Calculated properties

| formula | symmetry | system | experimental value | theory | remark | result |
|---|---|---|---|---|---|---|
| MnFeInGa | Pmmm | -2% biaxial strain in the (010) plane | - | DFT (r2SCAN) | - | longest In–X distance (X = first-shell neighbor) 2.815 Å; relative change in the (010) interplanar spacing 1.525 % |
| Sc2HfZr4 | R3m, no. 160 | - | - | DFT (r2SCAN) | metallic, and in good metals electrons carry most of the heat | ratio of bulk modulus to shear modulus 1.89; longitudinal elastic wave velocity (v_l) 4.72 km/s; S-wave velocity V_S 2.63 km/s; Debye-averaged speed of sound 2.93 km/s; θ_D 304 K; κ_ph,min 0.67 W/m·K |
| monoclinic ZrO2 | P2_1/c, no. 14 | Al-for-Zr substitution paired with a vacant O site (AlZr–VO) | - | PBE0 | - | double donor level (+2/+1) above E_v 1.07 eV; donor level (+1/0) above E_v 4.61 eV; acceptor level (0/-1) above E_v 4.94 eV |
| NaYSiO4 | Pnma | - | - | DFT (r2SCAN) | - | elastic tensor component C44 49.6 GPa; elastic tensor component C55 59.3 GPa; elastic tensor component C66 55.8 GPa |
| zinc-blende InP | F-43m | C on P's site next to O on P's site | - | hybrid DFT (HSE06) | - | binding energy (C_P^{-1} + O_P^{+1} ⇌ (C_P-O_P)^{0}, positive if bound) 0.49 eV |
| Tl3Tm2ScS6 | C2/m, no. 12 | - | - | DFT (r2SCAN) | - | V/N 24.7 Å^3/atom |
| Zn5O4F2 | Cm | - | - | DD-RSH-CAM with spin-orbit coupling | - | theoretical E_g^dir − E_g (DD-RSH-CAM) 0.00 eV |
| chalcopyrite TlCuSe2 | - | - | volume 24.81 Å³/atom (diffraction) | LAK | - | V/N 27.3 Å^3/atom |